Compound & Space group & expt. & Theory & Cell volume per atom [Å³ per atom] \\
\hline
ZrFeSb & F-43m, cubic & - & DFT (PBE) & 19.5 \\
rutile MgF2 & - & volume = 10.87 Å³/atom (diffraction) & DFT (PBEsol) & 11.0 \\